r2SCAN+rVV10 run on rhombohedral Y8IrGe3Te4 (R-3m) finished: PDOS(EF) of yttrium 4d orbitals per eV per atom of Y = 0.56, PDOS(EF) of iridium 5d orbitals per eV per atom of Ir = 0.11, PDOS(EF) of germanium 4s orbitals per eV per atom of Ge = 0.005, PDOS(EF) of germanium 4p orbitals per eV per atom of Ge = 0.12, PDOS(EF) of tellurium 5s orbitals per eV per atom of Te = 0.010, PDOS(EF) of tellurium 5p orbitals per eV per atom of Te = 0.040
PET-OMat-S+D3(BJ) (machine-learned potential) run on trigonal Rb6TeSe5 (P31m) finished: formation energy per atom = -0.92 eV per atom
r2SCAN meta-GGA run on La4CuGa (P21/m) finished: shortest La–Cu bond length = 2.78 Å, shortest La–Ga bond length = 3.17 Å
AM05 run on tetragonal monostrontium ruthenate (I4/mcm) finished: density of electronic states g(E) within roughly 0.2 eV on either side of the Fermi level = 0.551 states/eV per atom, near-EF spin polarization = -14.01 %, largest on-site spin moment = 1.095 μ_B; vs experiment: SrRuO3 (Pnma): ordered moment = 1.4 μB (for Ru, at a low temperature, by neutron diffraction, on a powder)